Simulation summary

* Sr4HfGe3O12 (P-1): DFT (PBEsol) minimum optical phonon frequency ω_min at the Γ point (imaginary modes negative) 24.34 1/cm, orientationally averaged electronic relative permittivity ε_r,∞ 4.524, static refractive index n(0) averaged over directions 2.127
* L12 Ni3Ge, (111) in-plane biaxial strain of -1.5%: DFT (r2SCAN) minimum optical phonon frequency ω_min at the Γ point (imaginary modes negative) 168.0 1/cm
* PCl3 (P63), at 1.5 GPa: rVV10 minimum optical phonon frequency ω_min at the Γ point (imaginary modes negative) 68.26 1/cm
* Sr3CaSe8 (P2), +0.8% uniaxial strain along [001]: DFT (PBEsol) minimum optical phonon frequency ω_min at the Γ point (imaginary modes negative) 49.98 1/cm
* AlPO4 (P2/c): DFT (r2SCAN) minimum optical phonon frequency ω_min at the Γ point (imaginary modes negative) 299.5 1/cm, orientationally averaged electronic relative permittivity ε_r,∞ 3.317, static refractive index n(0) averaged over directions 1.821 [experimental value: AlPO4 (P3221): electronic permittivity = 2.32 (in the basal plane, optical value quoted from Weber's handbook); AlPO4 (berlinite, P3121): refractive index = 1.524 (at 589 nm)]
* Si5C4Ge (I-4m2): PET-MAD-S 1.6 (machine-learned potential) minimum optical phonon frequency ω_min at the Γ point (imaginary modes negative) 114.9 1/cm
* Pt2Mo-type VNi2 (Immm), +3% uniaxial strain along [001], other dimensions held: hybrid DFT (HSE06) minimum optical phonon frequency ω_min at the Γ point (imaginary modes negative) 178.9 1/cm
* Zn3Hg4Se2Te5 (R3m): PET-OMat-S (machine-learned potential) minimum optical phonon frequency ω_min at the Γ point (imaginary modes negative) 15.25 1/cm
* YNbO4 (yttrium niobium oxide) (P2/c), at 5 GPa: DFT (r2SCAN) minimum optical phonon frequency ω_min at the Γ point (imaginary modes negative) 146.4 1/cm, orientationally averaged electronic relative permittivity ε_r,∞ 4.593, static refractive index n(0) averaged over directions 2.143
* NiAu2In (P4/mmm): DFT (r2SCAN) minimum optical phonon frequency ω_min at the Γ point (imaginary modes negative) 62.65 1/cm
* LaRhGa (P-62m): MACE-MPA-0 (machine-learned potential) minimum optical phonon frequency ω_min at the Γ point (imaginary modes negative) 72.40 1/cm
* Ga5P4Sb (Cm): MACE-MPA-0 (machine-learned potential) minimum optical phonon frequency ω_min at the Γ point (imaginary modes negative) 64.69 1/cm